## intermetallic FeRh$_2$Cu (No. 225)
r2SCAN meta-GGA results
average partial charge on iron by Bader partitioning: 0.73 e
average partial charge on rhodium by Bader partitioning: -0.45 e
average partial charge on copper by Bader partitioning: 0.16 e

## P4/nmm BiOF(001) on P4/nmm BiOCl(001)
r2SCAN+rVV10 results
work per unit area to separate the interface into two free surfaces: 0.417 J m⁻²
shortest distance across the interface: 3.20 Å
potential step due to the interface dipole: -0.275 eV

## SrN6 (Fddd), (010) surface, 11.5 Å film
TPSS results
remark: doubtful: it includes the strain energy of another functional's geometry
surface energy σ: 0.26 J m⁻²

## Be$_3$ZnS$_2$Se$_2$ (No. 160), -4.5% biaxial strain in the (0001) plane
r2SCAN meta-GGA results
remark: without LO-TO splitting
highest optical phonon frequency at Γ: 638 cm-1

## C6H5Cu2N5 (P21/c), S on N's site, site 4e at 0.29 0.06 0.78, in equilibrium with the phases into which the crystal would decompose
r2SCAN+rVV10 with HSE06 band edges results
remark: further charges may be stable
energy of defect formation with the Fermi level at the gap centre: 2.37 eV

## Cs$_2$NaRuC$_6$N$_6$ (No. 225)
SCAN+rVV10 results
remark: doubtful: it includes the strain energy of another functional's geometry
formation enthalpy: -0.21 eV/atom

## Li$_2$HgCdF$_6$ (lithium mercury cadmium fluoride) (No. 8)
r2SCAN meta-GGA results
conduction-band density-of-states effective mass: 0.51 m_0
effective density of states in the conduction band at 300 K: 9.1e+18 cm^-3
gap to the next-higher conduction band: 3.56 eV
hole effective mass: 6.6 m_0
hole DOS effective mass: 16 m_0
valence band effective density of states N$_v$ at 300 K: 1.6e+21 cm^-3

## BaSn3S4 (Pm)
r2SCAN+rVV10 results
44 component of the elastic stiffness tensor in Voigt notation: 25.1 GPa
55 component of the elastic stiffness tensor in Voigt notation: 20.2 GPa
66 component of the elastic stiffness tensor in Voigt notation: 39.0 GPa
15 component of the elastic stiffness tensor in Voigt notation: 3.5 GPa
25 component of the elastic stiffness tensor in Voigt notation: -4.2 GPa
35 component of the elastic stiffness tensor in Voigt notation: 2.9 GPa

## Ge$_3$Si$_2$C (No. 156), +1% biaxial strain in the (10-10) plane, other dimensions held
r2SCAN meta-GGA results
frequency of the lowest Γ-point optical mode (negative values denote imaginary frequencies): 78.52 cm-1

## Heusler Ni$_2$HfAl
BLYP results
formation enthalpy: -0.63 eV/atom
observed: formation enthalpy -0.6032 eV/atom (high-temperature direct synthesis calorimetry)

## CaIn2CrF6 (Pmmn)
r2SCAN+U results
zz component of the Ca electric-field-gradient tensor in its principal axis system: -1.40 ×10²¹ V/m²
EFG asymmetry (Ca): 0.65
modulus of the calcium nuclear quadrupole coupling e²Qq/h: 1.38 MHz
highest Ca NQR frequency: 0.283 MHz
zz component of the In electric-field-gradient tensor in its principal axis system: -10.4 ×10²¹ V/m²
EFG asymmetry (In): 0.12

## CuAlSnSe$_4$ (copper aluminum tin selenide) (No. 82), +2% biaxial strain in the (001) plane, other dimensions held
DFT-LDA results
frequency of the lowest Γ-point optical mode (negative values denote imaginary frequencies): 66.47 cm-1

## V$_6$AlSb (vanadium aluminum antimonide) (No. 200)
r2SCAN meta-GGA results
real relative permittivity (n² − k²) at 633 nm: -1.0
imaginary permittivity ε″ at 633 nm: 31

## C$_{18}$Br$_6$ (No. 43), at 3 GPa
evGW@r2SCAN results
calculated E$_{gap}$: 2.52 eV

## Sr2PtCo3 (R-3m)
r2SCAN meta-GGA results
frequency of the lowest Γ-point optical mode (negative values denote imaginary frequencies): 68.94 cm-1

## film of fcc Al(111) on tetragonal La$_2$Pd$_2$O$_5$(110)
r2SCAN+rVV10 results
remark: this method failed a lab check: work of separation
work per unit area to separate the interface into two free surfaces: 2.29 J m⁻²